Experimental results

composition & method & cell volume \\
\hline
U2Al19Co6 (C2/m, Z = 4, diffraction) & experiment & 1674 Å³, or 15.50 Å³ per atom \\
La2MgRhO6 (P21/c, 20 atoms per cell, diffraction) & experiment & 247.4 Å³, or 12.37 Å³ per atom \\
Cs2IrCl6 (Fm-3m, 36 atoms per cell) & experiment & 1065 Å³, or 29.58 Å³ per atom \\
K2LiGaAs2 (Cmce, Z = 8, diffraction) & experiment & 1182 Å³, or 24.63 Å³ per atom \\
CdSb2O6 (PbSb2O6 type, P-31m, 9 atoms per cell) & experiment & 113.4 Å³, or 12.60 Å³ per atom \\
Y (hexagonal close packed, P63/mmc, 2 atoms per cell, 298 K, average of several determinations) & experiment & 66.03 Å³, or 33.01 Å³ per atom \\
SnSe (Fm-3m, Z = 4, diffraction) & experiment & 218.2 Å³, or 27.27 Å³ per atom \\
Nd2GeB2O8 (Pbcn, 52 atoms per cell, 293 K, diffraction) & experiment & 581.1 Å³, or 11.17 Å³ per atom \\